Task: estimate the r2SCAN+SOC result for electrons in Na3BeAlSi2O8 [P21212].
Answer: peak τ-scaled power factor σS²/τ at 300 K 2.9 ×10¹⁰ W/(m K² s), peak τ-scaled power factor σS²/τ at 600 K 8.2 ×10¹⁰ W/(m K² s) and peak τ-scaled power factor σS²/τ at 900 K 15 ×10¹⁰ W/(m K² s)

Q: What does r2SCAN+rVV10 give for trigonal CaMg2N2 (0001)/rhombohedral LaSb5O12 (10-11)?
A: The work of separation W_sep is 1.82 J m-2, the shortest nearest-neighbor distance across the interface is 1.94 Å and the interface dipole potential step ΔV is -2.10 eV.

Q: What does GGA-PBEsol give for AlCuNi2 [I4/mmm] (under biaxial strain of +1% in the (001) plane)?
A: The minimum optical phonon frequency ω_min at the Γ point (imaginary modes negative) is 194.8 cm⁻¹.

Task: estimate the r²SCAN result for GaZnScCa [F-43m].
Answer: reflectance at a wavelength of 450 nm 53 %, reflectance at a wavelength of 550 nm 51 %, reflectance at a wavelength of 633 nm 54 % and reflectance at a wavelength of 650 nm 53 %

Task: estimate the r2SCAN+rVV10 result for La5PtTe4 [I4/mmm].
Answer: real part of the relative permittivity at 633 nm 2.9 and ε″(633 nm) 3.8

Task: estimate the GGA-PBEsol result for Pb5C3Ge2 [I-4m2].
Answer: V/N 23.3 Å³/atom

Task: estimate the AM05 result for BaSrAgBi [F-43m] (remark: without LO-TO splitting).
Answer: top zone-centre optical mode 103 cm⁻¹

Task: estimate the r²SCAN result for BeCd3O4 [Pmn21] (remark: signs depend on the cell's orientation).
Answer: piezoelectric constant d15 17.1 pC/N, piezoelectric constant d24 18.4 pC/N, piezoelectric constant d31 7.7 pC/N, piezoelectric constant d32 8.3 pC/N and piezoelectric constant d33 -15.5 pC/N

Q: What does r2SCAN+rVV10 give for YRb5O4 [Pmmn]?
A: The energy above the convex hull is 28 meV atom⁻¹, the E_coh is 3.84 eV per atom and the calculated density is 3.92 g/cc.

Task: estimate the r²SCAN result for InCsO2 [Pna21].
Answer: hole effective mass along a 4.2 m_e, hole effective mass along b 8.4 m_e and hole effective mass along c 11 m_e

Task: estimate the GGA-PBEsol result for PtNiAl2 [I-4m2].
Answer: minimum optical phonon frequency ω_min at the Γ point (imaginary modes negative) 142.4 cm⁻¹, 300 K lattice-scattering resistivity in the basal plane 8.963 micro-ohm cm, phonon-limited resistivity along the c axis at 300 K 17.07 micro-ohm cm, e-ph coupling constant 0.302 and mean free path of electrons at 300 K 15.49 nm

Q: What does r²SCAN give for YF3 [P63/m]?
A: The band gap pressure coefficient is 43.8 meV/GPa, the computed change in band gap per unit volumetric strain is -3.23 eV, the computed direct-gap volume deformation potential aV is -2.62 eV and the B is 73.7 GPa.

Task: estimate the r2SCANh result for PbBaO2 [C2/c].
Answer: E_form -2.02 eV per atom

Task: estimate the r2SCAN+U result for CrAlF6 [R-3].
Answer: average second-order on-site IFC of Al atoms 372 N/m, average second-order on-site IFC of Cr atoms 460 N/m and average second-order on-site IFC of F atoms 171 N/m

Q: What does r2SCAN+U give for β-Ni2As2O7 [C2/m]?
A: The elastic tensor component C44 is 84.8 GPa, the elastic tensor component C55 is 60.5 GPa, the elastic tensor component C66 is 48.5 GPa, the elastic tensor component C15 is 16.0 GPa, the elastic tensor component C25 is 16.0 GPa and the elastic tensor component C35 is 4.3 GPa.

Q: What does r2SCAN with HSE06 band edges give for the point defect Mn(Li) in TbLiSe2 [R-3m] (growth conditions most conducive to defect formation) (remark: further charges may be stable)?
A: The charge-state +1 formation energy (EF at the VB maximum) is -1.70 eV.

Q: What does r²SCAN give for BiGa2Ag2 [I4/mmm]?
A: The free-carrier plasma frequency is 7.55 eV, the root mean square (RMS) electron velocity on the Fermi surface is 10.8 ×10⁵ m/s, the bulk resistivity × electron mean free path is 9.93 ×10⁻¹⁶ Ω m², the ωp,min is 5.82 eV, the Drude plasma energy (maximum over directions) is 8.28 eV and the ρ × λ (best axis) is 8.55 ×10⁻¹⁶ Ω m².

Task: estimate the MACE-MPA-0 (machine-learned potential) result for SnMnTl2Te4 [I-42m].
Answer: V/N 34.3 Å³/atom
As measured, it has a volume of 31.72 Å³/atom (175 K, diffraction).

Task: estimate the GGA-PBEsol result for FrNa2AsO4 [I-42m].
Answer: V/N 17.2 Å³/atom

Q: What does r²SCAN give for In17Sr2 [R-3m]?
A: The reflectance at a wavelength of 450 nm is 79 %, the reflectance at a wavelength of 550 nm is 81 %, the reflectance at a wavelength of 633 nm is 81 % and the reflectance at a wavelength of 650 nm is 81 %.

Q: What does r2SCAN+rVV10 give for In2O3-MgO-Ga2O3-WO3 glass (molar ratio 46.6:36.6:6.1:10.7) (remark: a learned potential made the glass)?
A: The mass density (ρ) is 6.222 g/cc, the Young modulus is 107.507 GPa, the average cation coordination number is 5.398, the avg. bond length is 2.095 Å and the energy of formation from the elements is -2.071 eV per atom.

Q: What does r²SCAN give for RuLaCa2Ba [P4/mmm]?
A: The absolute value of eQV_zz/h at the calcium nucleus is 4.88 MHz, the Ca NQR frequency ν_NQR (highest line) is 1.04 MHz, the principal component of the electric field gradient at the lanthanum site is 18.8 ×10²¹ V/m², the La quadrupolar asymmetry parameter ηQ is 0.00, the absolute value of eQV_zz/h at the lanthanum nucleus is 93.6 MHz and the La NQR frequency ν_NQR (highest line) is 20.0 MHz.

Task: estimate the r²SCAN result for SnLa3N2 [P63/mmc].
Answer: computed band-gap energy 0.00 eV

Task: estimate the r²SCAN result for MgSrBa3 [Pm-3m].
Answer: absolute value of eQV_zz/h at the magnesium nucleus 4.46 MHz and Mg NQR frequency ν_NQR (highest line) 1.33 MHz

Q: What does r2SCAN+rVV10 give for C6H12Br2N4NiO2 [P21/c]?
A: The computed band-gap energy is 2.55 eV.

Q: What does r²SCAN give for Li2UPuN4 [I-4m2]?
A: The average electron effective mass is 8.30 m_e.

Task: estimate the r2SCAN+U result for Ca2NiMnCm2O8 [Cm].
Answer: size of the spin moment per nickel atom with spin-orbit interaction included 1.61 Bohr magnetons, size of the spin moment per manganese atom with spin-orbit interaction included 2.66 Bohr magnetons and magnitude of the Cm spin magnetic moment with spin-orbit coupling 6.13 Bohr magnetons

Q: What does GGA-PBEsol give for Al6Au5Ag3 [Amm2] (external pressure of 7.5 GPa)?
A: The V/N is 15.3 Å³/atom.

Q: What does r2SCAN+rVV10 with HSE06 band edges give for Pnma SrY2O4(100) on I-42d CaGeN2(110)?
A: The valence band offset Ev(SrY2O4) − Ev(CaGeN2) is -1.47 eV and the conduction band offset Ec(SrY2O4) − Ec(CaGeN2) is -0.18 eV.

Q: What does r2SCAN+U give for PuSr2KO5 [Immm]?
A: The E_form is -2.90 eV per atom.

Task: estimate the r2SCAN+rVV10 result for Im-3m Ra(111) on R-3m Sb2Te2Se(0001).
Answer: shortest nearest-neighbor distance across the interface 3.45 Å and interface dipole potential step ΔV -1.67 eV

Task: estimate the r2SCAN+rVV10 result for tetragonal MoSi2 (110)/hexagonal V2AlC (0001).
Answer: work of separation W_sep 5.10 J m-2, shortest nearest-neighbor distance across the interface 2.42 Å and contact potential difference Φ(MoSi2) − Φ(V2AlC) -0.776 eV